Computed values

Within r2SCAN+U+rVV10, WHBr6 (P-1) is found to have a formation energy of -0.40 eV/atom. ordered Sn₀.₅GeSi₀.₅C (P1) was studied in r2SCAN meta-GGA, where its formation energy equals 0.54 eV/atom. Ba4BiTe2Br (I4/mmm) was studied in MS-B86bl, where its formation energy equals -1.71 eV/atom. Zr2Au2Zn15 (R-3m) was studied in r2SCAN meta-GGA, where its formation energy equals -0.23 eV/atom. Within r2SCAN+rVV10, Ba₂(C₂HO₄)₂(C₂O₄)·2H₂O (P2₁/c) is found to have a formation energy of -1.55 eV/atom. LuNiIn₂ (Cmcm) was studied in SevenNet-l3i5 (machine-learned potential) (remark: doubtful: it relaxed to a cell whose proportions differ from the given one's by over 8%), where its formation energy equals -0.42 eV/atom. FrCm₂F₈ (C2/m) was studied in r2SCAN meta-GGA, where its formation energy equals -3.72 eV/atom. Ag₃BiSe₄ (I4̄2m) was studied in r2SCAN+D3(BJ), where its formation energy equals -0.07 eV/atom. MnO (manganous oxide) (I4̄m2) was studied in r2SCAN+U, where its formation energy equals -1.97 eV/atom. In experiments on MnO (Fm-3m), the formation enthalpy is -385 kJ/mol (298 K). Ca₅Zn₃ (I4/mcm) was studied in r2SCAN meta-GGA, where its formation energy equals -0.19 eV/atom. LaAuZn₂Ge (Imm2) was studied in HSE06 hybrid DFT (remark: doubtful: it includes the strain energy of another functional's geometry), where its formation energy equals -0.61 eV/atom. ScSbS₂ (P1) was studied in HSE06 hybrid DFT, where its formation energy equals -1.35 eV/atom.